First-principles data

- orthorhombic Al₃NP₂ (Imm2), at 20 GPa: PBEsol volume 14.3 Å³ per atom
- orthorhombic AgPd₂Ba₂ (Immm): r2SCAN bulk modulus 49 GPa
- GeTe (R-3m): r2SCAN+rVV10 elastic constant (C11) 102 GPa, elastic constant (C12) 18.9 GPa, elastic constant (C13) 11.5 GPa, elastic constant (C33) 24.0 GPa, elastic constant (C44) 11.1 GPa, elastic constant (C14) 5.5 GPa
- cubic Co₄MnTa (F4̄3m): r2SCAN + spin-orbit coupling orbital moments (spins along a, Ta) -0.029 μB, orbital moments (spins along a, Mn) 0.019 μB, orbital moments (spins along a, Co) 0.090 μB
- SrMg2As2 (P-3m1), As vacancy, in the growth that favours it most: r2SCAN+rVV10 with HSE06 band edges (remark: further charges may be stable) formation energy with Fermi level at valence band top (charge +3) 0.10 eV, formation energy with Fermi level at valence band top (charge +2) -0.15 eV, formation energy with Fermi level at valence band top (charge +1) 0.16 eV, formation energy with Fermi level at valence band top (charge 0) 2.08 eV
- InSn2S6 (P-3m1): r2SCAN+rVV10 energy of formation -0.43 eV per atom
- Ca2YMg6 (P6/mmm): r2SCAN bulk modulus 32 GPa
- Li2CdSTe (P3m1): PET-OMat-S (machine-learned potential) (remark: without LO-TO splitting) top optical phonon 298 cm⁻¹
- tetragonal Pt₅CaP (P4/mmm): r2SCAN colour CIELAB (L*) 80, colour CIELAB (a*) 1, colour CIELAB (b*) -1, colour CIELAB (C*) 2
- orthorhombic HfSi₂N₄ (Pnma): r2SCAN net moment 0.00 μB per atom
- rhombohedral CsO₃Cl (R3m): r2SCAN volume 19.6 Å³ per atom [measured: volume = 19.67 Å³/atom (298 K, diffraction)]
- AcH(CN2) (P21/m): r2SCAN mean Bader basin volume (Ac) 22.4 Å³, mean Bader basin volume (C) 6.7 Å³, mean Bader basin volume (N) 17.0 Å³, mean Bader basin volume (H) 9.3 Å³
- triclinic HfBaSe₃ (P1̄): r2SCAN+rVV10 elastic constant (C45) -0.5 GPa, elastic constant (C46) 2.8 GPa, elastic constant (C56) 1.6 GPa
- orthorhombic Ga₇Ni₈Mn (Pmmm): r2SCAN (remark: the magnetic order is undecided) net moment 0.00 μB per atom
- monoclinic Sn₂ZnMgAs₄ (C2): r2SCAN lattice constant a 8.436 Å, lattice constant b 11.88 Å, lattice constant c 5.966 Å, density 4.920 g/cm³, mean distance to the nearest neighbour 2.532 Å
- hexagonal MnV₃Ta₂ (P6₃/mmc): r2SCAN energy of formation -0.17 eV per atom
- tetragonal AuAc₂O₂ (I4/mmm): r2SCAN nearest neighbours (Ac–O) 2.47 Å, nearest neighbours (Au–Ac) 3.61 Å
- tetragonal VGdO₄ (P4/nbm): optB86b-vdW+U+SOC net moment 1.16 μB per atom
- Ca2Zn3Al (P63/mmc), (10-10) surface, 9.6 Å film: r2SCAN mean distance to the nearest neighbour 2.813 Å, distance between the film's outermost nuclei 8.416 Å, shortest distance between two atoms 2.625 Å
- rhombohedral NaBS₂ (R3̄c), (101̄1) surface, terminated by S over BS, from the bulk band edges: HSE06 surface ionization energy 6.53 eV
- NiRhAl2 (P4/mmm): r2SCAN resistivity times mean free path along worst axis 15.8 ×10⁻¹⁶ Ω m²
- triclinic OsAgOCl₄ (P1̄): r2SCAN+rVV10 nearest neighbours (Os–O) 1.81 Å, nearest neighbours (Os–Cl) 2.33 Å, nearest neighbours (Ag–Cl) 2.60 Å
- rhombohedral Sr₇HfB₆O₁₈ (R3̄), (112̄0) surface, terminated by O over a half-occupied layer of Sr and Sr, from the bulk band edges: r2SCAN surface ionization energy 4.37 eV
- cubic Al₄SbAs₃ (P4̄3m): r2SCAN + spin-orbit coupling (remark: The undoped crystal's own electrons and holes change the coefficient by 10 μV/K or more up to 10¹⁸ per cm³ at 900 K, and the second set's often at heavier doping and lower temperature too. Those values hang on the gap, and on giving electrons and holes the same relaxation time. r2SCAN usually makes a gap too narrow. HSE06 gives these bands a gap of 1.21 eV) undoped carriers of each sign (600 K) 2e+15 per cm³, undoped carriers of each sign (900 K) 9.1e+16 per cm³